Simulation summary

chalcopyrite CuAlS<sub>2</sub> by DD-RSH-CAM with spin-orbit coupling => computed band gap 3.90 eV; vs observed: band gap = 3.4 eV
SrAl<sub>4</sub>O<sub>7</sub> (#15) by an optimally tuned hybrid with spin-orbit coupling => computed band gap 7.50 eV; vs observed: SrAl4O7 (C2/c): optical gap = 5.11 eV (powder, doped with 15% Dy3+, combustion synthesis, UV absorption)
ZrVSn (#129) by vdW-DF3-opt2 => computed band gap 0.00 eV
Cs<sub>3</sub>Na<sub>2</sub>PuCl<sub>9</sub> (#164) by r²SCAN+U => computed band gap 0.59 eV
Bi2Te2O5(TeO3)2 (P21/c) by hybrid DFT (HSE06) => computed band gap 4.06 eV
YPtSb (F-43m) by HSE06+D3 => computed band gap 0.93 eV; vs observed: band gap = 0.16 eV (high-temperature resistivity)
ZnInSnS4 (Imma) by hybrid DFT (HSE06) => computed band gap 0.00 eV
TiWO<sub>3</sub> (#12) by DFT (r2SCAN) => computed band gap 0.00 eV